Computed values

Measurements on V3Ge (Pm-3n) find a volume of 13.48 Å³/atom (diffraction). With r2SCAN, we obtain for A15-type V3Ge a cell volume per atom of 13.3 Å3/atom.
Calculations on TiMn2C2 in P-3m1 with r2SCAN yield a maximum local moment m_max of 1.96 Bohr magnetons, a spontaneous magnetization of 0.91 T, a magnitude of the spin polarisation of the Fermi-level density of states of 55 % and an energy of the lowest non-ferromagnetic order relative to the ferromagnetic state of 8 meV per magnetic atom.
Calculations on Pd3NiSi4 in P21/m with r2SCAN yield an rms displacement of Si along the a axis at 298 K of 0.077 Å, a Si rms displacement from equilibrium along b, ⟨u_b²⟩^(1/2), at 298 K of 0.077 Å and an rms vibrational amplitude of silicon in the c direction at 298 K of 0.077 Å.
With r2SCAN, we obtain for Fe3Ge2 in R-3m a Fe 3d PDOS at E_F (states/eV/Fe atom) of 0.62, a Ge 4s PDOS at E_F (states/eV/Ge atom) of 0.022 and a Ge 4p PDOS at E_F (states/eV/Ge atom) of 0.25.
Calculations on ZnSiSb2 in I-42d ((100) biaxial strain, ε = +0.5%) with HSE06 yield a cell volume per atom of 27.7 Å3/atom.
Calculations on Ti3C2 in P-3m1 with r2SCAN yield a calculated density of 4.61 g/cm3, a cohesive energy of 6.70 eV per atom and a DOS at the Fermi level of 0.589 per eV per atom.
With r2SCAN, we obtain for GaIn4Ag7 in C2/m an intensity reflection coefficient at 450 nm of 74 %, an intensity reflection coefficient at 550 nm of 74 %, an intensity reflection coefficient at 633 nm of 74 % and an intensity reflection coefficient at 650 nm of 74 %.
Calculations on AlPtTb in Pnma with r2SCAN yield an electric field gradient V_zz at Al of -1.14 ×10²¹ V/m², an asymmetry parameter of the electric field gradient at Al of 0.56, an Al quadrupolar coupling constant C_Q (absolute value) of 4.04 MHz and a max. NQR freq. (Al) of 1.15 MHz.
With r2SCAN, we obtain for Na3LiSn2O6 in C2/m an effective mass of electrons at an angle of 2° to the normal of the ab plane of 0.43 mₑ and an electron effective mass perpendicular to that direction of 0.35 mₑ.
With PBEsol, we obtain for ordered LaNiSn0.5Si0.5N in P4mm (superlattice, 1/1 stacking) a density of states within about 0.4 eV of the Fermi energy of 0.420 states/eV per atom and a maximum phonon frequency at Γ (simulation cell) of 727.5 cm⁻¹.
With r2SCAN, we obtain for Tc in P63/mmc a magnetization M of 0.00 Bohr magnetons per atom.
Calculations on BiAgSrSe3 in P21/m with r2SCAN+rVV10 and r2SCAN yield an electron–LO-phonon coupling constant α_e of 1.33, a binding energy of the electron polaron of 27 meV, a polaron-renormalized electron effective mass of 0.42 mₑ, a hole Fröhlich parameter α_h of 2.96 and a hole polaron binding energy of 62 meV.
With r2SCAN, we obtain for Pr12Ni6Ge in Im-3 a G of 12 GPa and a Young's modulus of 34 GPa.
Calculations on C13H19NO2 in Cc with r2SCAN+rVV10 yield a theoretical direct gap E_g^dir of 4.03 eV.
Calculations on Rh2Mg4Ca in P42/mnm with r2SCAN yield a theoretical band gap E_g of 0.00 eV.
Calculations on 3R-CuLaO2 (+1% uniaxial strain parallel to [11-20]) with r2SCAN yield an elastic strain energy of 0.666 meV/atom and a uniaxial normal stress (compression negative) of 1.179 GPa.
With HSE06, we obtain for ordered LiTaSe0.5S1.5 in P3m1 (-0.75% uniaxial strain parallel to [1-100]) a theoretical lowest direct band-gap energy E_dir of 1.789 eV.
Calculations on La12Pb3Al in P4/mmm with SG4 yield a density of states within about 0.4 eV of the Fermi energy of 1.249 states/eV per atom.
Calculations on Rh3Y2La2 in I213 with r2SCAN yield an unscreened plasma energy of the conduction electrons of 2.34 eV, an energy of the lowest plasmon mode of 10.89 eV, a solar absorptance α_s (opaque) of 44 %, a luminous transmittance of a 10 nm thick film of 20 % and an average interband contribution to Im(ε) in the 800–2500 nm range of 36.
With PBEsol, we obtain for neutral V_Sn (next to 1 As and 5 Sb) in Sn3Sb2As in I4/mmm (30-atom supercell) a density of states within about 0.4 eV of the Fermi energy of 0.515 states/eV per atom.
Calculations on InSCl in P21/m with r2SCAN+D3(BJ) yield a frequency of the lowest Γ-point optical mode (negative values denote imaginary frequencies) of 43.76 cm⁻¹.
With r2SCAN+rVV10, we obtain for a film of rhombohedral Ge4As2Te7 (0001) on rhombohedral RbHoSe2 (0001) a W_sep of 0.299 J m⁻², a minimum distance across the interface d_min of 3.82 Å and a potential step due to the interface dipole of 2.52 eV.
With PBEsol, we obtain for AgF in P63/mmc a frequency of the lowest Γ-point optical mode (negative values denote imaginary frequencies) of 49.84 cm⁻¹.
Calculations on NbBrCl3 in C2/m with r2SCAN+rVV10 shifted to the HSE06 gap yield a RI (long-wavelength limit) of 2.26, a high-frequency relative permittivity of 5.12, a refractive index at 589 nm of 2.46, a Δn(λ → ∞) of 0.317, an optical birefringence at 589 nm of 0.499 and a photon energy at which the direct absorption coefficient reaches 1 μm⁻¹ of 2.54 eV.
With HSE06, we obtain for (001)-oriented TiSi contact on (111)-oriented silicon, with selenium substituted for silicon at the interface (1.95×10¹⁴ cm⁻²) (remark: the contact is strongly strained; a lone dopant may differ; an idealized interface; the same calculation in r2SCAN failed its lab check) a segregation energy from bulk Si of -1.80 eV, a ΔE_seg (TiSi bulk → interface) of -1.04 eV and a partitioning energy (bulk TiSi minus bulk Si) of -0.76 eV.
With r2SCAN+rVV10 with HSE06 band edges, we obtain for the interface between gallium (010) and thorium dioxide (110) (fluorite structure) an E_c − E_F at the interface of 2.77 eV.
Calculations on Y2PTe in C2/m with r2SCAN+rVV10 yield a cell volume per atom of 25.7 Å3/atom.
Calculations on BaSiAs2 in I-42d with r2SCAN+rVV10 and r2SCAN (remark: signs depend on the cell's orientation) yield a piezoelectric coefficient d14 of 5.4 pC/N and a piezoelectric coefficient d36 of 19.1 pC/N.
With HSE06 with spin–orbit coupling, we obtain for CB electrons in AlSrLiF6 in P-31c a (PF/τ)_max (300 K) of 3.1 ×10¹⁰ W/(m K² s) and a (PF/τ)_max (900 K) of 17 ×10¹⁰ W/(m K² s).
With HSE06+BSE, we obtain for LiC2HO2 in P-1 (+3% uniaxial strain parallel to [100]) an E_b^exc of the direct-exciton ground state of 2.689 eV.
Calculations on Si3P4 in I-42m with HSE06 yield a theoretical band gap E_g of 1.08 eV.
Calculations on PtAuBi in F-43m with r2SCAN yield an unscreened plasma energy of the conduction electrons of 6.25 eV, an energy of the lowest plasmon mode of 8.60 eV, a plasmonic quality factor −ε_1/ε_2 at 633 nm of 0.02, a solar absorptance α_s (opaque) of 37 %, a luminous transmittance of a 10 nm thick film of 23 % and an average interband contribution to Im(ε) in the 800–2500 nm range of 26.